Computed values

[r2SCAN] Li3Mg2US6 in C2/m: electron mass (along b) = 3.9 m_e, electron mass (along a) = 4.4 m_e
[r2SCAN] BaMg2Au in Cmcm (remark: metallic, and in good metals electrons carry most of the heat): bulk over shear modulus = 1.78, longitudinal sound speed = 3.16 km/s, transverse sound speed = 1.79 km/s, mean sound speed = 1.99 km/s, Debye temperature = 194 K, minimum lattice thermal conductivity = 0.40 W/(m K)
[r2SCAN] HfPdGa in P-6m2: volume = 16.9 Å³ per atom [lab value: HfPdGa (P-62c): volume 16.99 Å³/atom (293 K, diffraction)]
[r2SCAN] TiBN2 in P21: density = 3.61 g/cm³, energy above competing phases = 73 meV/atom, cohesive energy = 6.70 eV/atom, states at Fermi level = 0.22 per eV per atom
[r2SCAN] BaMg6Zn3 in P21/m: states at the Fermi level = 0.44 per eV per atom
[PBEsol] IrGe in C2/m: volume = 15.9 Å³ per atom [lab value: IrGe (Pnma): volume 15.37 Å³/atom (diffraction)]
[r2SCAN] Cr3Rh5 in Amm2: net magnetic moment = 0.22 μB per atom
[r²SCAN+rVV10] MgHfN2 in I41/amd, (100) surface: surface energy = 1.62 J/m²
[MACE-MPA-0 (machine-learned potential)] Ca4AsSbO in I4mm: formation energy = -1.72 eV per atom
[r²SCAN+SOC] CrNiRu3 in P21/m: orbital moments (spins along b, Cr) = -0.003 μB
[HSE06] SmSF(1 0 0) surface in P4/nmm, outermost layer a half-occupied layer of SmSF, subsurface SmSF, from the bulk band edges (remark: 4f levels left out): surface ionization energy = 6.04 eV
[r2SCAN] VGaAl2 in I4/mmm: plasma frequency = 1.56 eV, rms Fermi velocity = 3.27 ×10⁵ m/s, resistivity times mean free path = 78.0 ×10⁻¹⁶ Ω m², lowest plasma frequency = 1.24 eV, highest plasma frequency = 1.70 eV, resistivity times mean free path along best axis = 71.3 ×10⁻¹⁶ Ω m²